Simulation summary

compound, symmetry, case, functional, result, measured
MgCaB14, #74, "vacancy on the B sublattice (VB), Wyckoff site 8h, x = 0, y = 0.14, z = 0.38", r2SCAN with HSE06 band edges, unpaired-spin count for q = +3 0.00; unpaired-spin count for q = +2 1; unpaired-spin count for q = +1 2; unpaired-spin count for q = -2 1, -
Ti2O9P2, #2, -, r2SCAN meta-GGA, energy above the convex hull 34 meV/atom; cohesive energy 6.02 eV per atom; theoretical density 2.52 g/cm3, -
C14H28N4O18S2V2, #2, -, HSE06 hybrid DFT, computed minimum direct band gap 4.00 eV, -
Ga4Ag5Cu, #12, -, r2SCAN meta-GGA, interband contribution to ε_2 at 0.5 eV 142; interband contribution to ε_2 at 0.75 eV 77; interband contribution to ε_2 at 1 eV 55; interband contribution to ε_2 at 1.25 eV 42; interband contribution to ε_2 at 1.5 eV 33; interband contribution to ε_2 at 2 eV 22, -
Fe2SrRbBr8, #1, -, r2SCAN+U+rVV10, net magnetization 0.00 μB/atom, -
FeAs4, #12, -, r2SCAN meta-GGA, rigidity modulus 83.6 GPa; E-modulus 200 GPa; Poisson ratio (ν) 0.20; theoretical density 6.52 g/cm3; bulk modulus B 109 GPa; universal anisotropy factor A_U 0.30, -
La3AuO, Pnma, -, r2SCAN+rVV10, EFG V_zz (O) 0.74 ×10²¹ V/m²; asymmetry parameter of the electric field gradient at O 0.66; absolute value of the nuclear quadrupole coupling constant of oxygen 0.460 MHz; highest zero-field quadrupole resonance frequency of the O nuclei 0.129 MHz, -
ZnPtIrTi, #119, -, r2SCAN meta-GGA, "ω_p (E ∥ a) 2.9 eV; ħω_p,c 8.1 eV", -
Na2Ir(OH)6, P-1, "(010) surface, ending in H over O, from the bulk band edges", HSE06 hybrid DFT, surface electron affinity χ 2.72 eV, -
Ga2MnCr3, #99, -, DFT (PBEsol), wavenumber of the lowest-lying optical phonon at the Brillouin zone centre (negative if imaginary) 135.6 cm⁻¹, -
HgCu2SiS2TeSe, #1, "under biaxial strain of -4.5% in the (001) plane, other dimensions fixed", HSE06 hybrid DFT, average electron effective mass 0.18 m_0, -
ordered AlAs0.5P0.5, #122, (102) facet, r2SCAN+rVV10, specific surface energy 1.07 J/m2, -
C10H14Cl6S2Sb2, P21/c, -, r2SCAN+rVV10, EFG V_zz (Sb) -18.3 ×10²¹ V/m²; asymmetry parameter of the electric field gradient at Sb 0.49; absolute value of the nuclear quadrupole coupling constant of antimony 241 MHz; highest zero-field quadrupole resonance frequency of the Sb nuclei 69.3 MHz; EFG V_zz (S) -19.2 ×10²¹ V/m²; asymmetry parameter of the electric field gradient at S 0.80, -
C12H16CoN6O2S2, P-1, -, r2SCAN+rVV10, volume 10.3 Å^3/atom, "volume = 11.09 Å³/atom (293 K, diffraction)"
Ga4Ag2Ca3, #12, -, r2SCAN meta-GGA, mean Bader charge on calcium atoms 1.37 e; mean Bader charge on silver atoms -0.85 e; mean Bader charge on gallium atoms -0.60 e, -
Cr2IrB2, Immm, -, r2SCAN meta-GGA, interband ε_2 averaged over 800–2500 nm 34, -